First-principles data

WC run on CoPt4Ni3 (I4/mmm) finished: volume = 13.0 Å³ per atom
r2SCAN+rVV10 run on tetragonal Ba3SnTe4 (P4/mmm, No. 123) finished: volume = 40.6 Å³ per atom
SevenNet-0 (machine-learned potential) run on K2NaP (P63/mmc) finished: volume = 31.2 Å³ per atom
rev-vdW-DF2 run on monoclinic C3ClN (P2_1/m, No. 11), external pressure of 3 GPa finished: volume = 14.4 Å³ per atom
LDA run on hexagonal vanadium diboride finished: volume = 7.5 Å³ per atom; vs expt.: volume = 7.82 Å³/atom (diffraction)
vdW-DF-cx run on trigonal Ge2Te3 (P-31m, No. 162) finished: volume = 28.6 Å³ per atom
HSE06 run on Sc4HfTiIn6 (I4/mmm) (remark: doubtful) finished: volume = 21.7 Å³ per atom
r2SCAN run on Ag2PtHfO5 (P-1) finished: volume = 12.9 Å³ per atom
r2SCAN+rVV10 run on rhombohedral Cs2LiScBr6 (R-3m, No. 166) finished: volume = 31.4 Å³ per atom
PBEsol run on monoclinic Sc4SbTe4 (C2/m, No. 12), under uniaxial strain of +1% in the [001] direction finished: volume = 26.7 Å³ per atom
r2SCAN run on tetragonal NiZn4 (I4/m, No. 87) finished: volume = 12.8 Å³ per atom
r2SCAN+rVV10 run on Cr2MoCo5 (Cmmm) finished: volume = 10.9 Å³ per atom
SCAN+rVV10 run on trigonal dimolybdenum nitride (Mo2N) (P-31m, No. 162) finished: volume = 12.1 Å³ per atom; vs expt.: Mo2N (I41/amd): volume = 11.76 Å³/atom (diffraction)
r2SCAN+U run on Mn3O2F4 (Pmn21) finished: volume = 11.6 Å³ per atom
PET-OMat-S (machine-learned potential) run on cubic Zr3AlB (Pm-3m, No. 221) finished: volume = 19.6 Å³ per atom
r2SCAN+rVV10 run on monoclinic CsTlTcBr6 (C2, No. 5) finished: volume = 39.4 Å³ per atom